composition & method & unit cell volume [Å³] \\
\hline
ThNi (Pnma, Z = 8, diffraction) & experiment & 346 \\
PdSe2O5 (C2/c, Z = 4, 193 K, diffraction) & experiment & 464 \\
Ti (β, bcc, Im-3m, 2 atoms per cell, above 880 C) & experiment & 37 \\
KEuPSe4 (P21/m, Z = 2, 173 K, diffraction) & experiment & 410 \\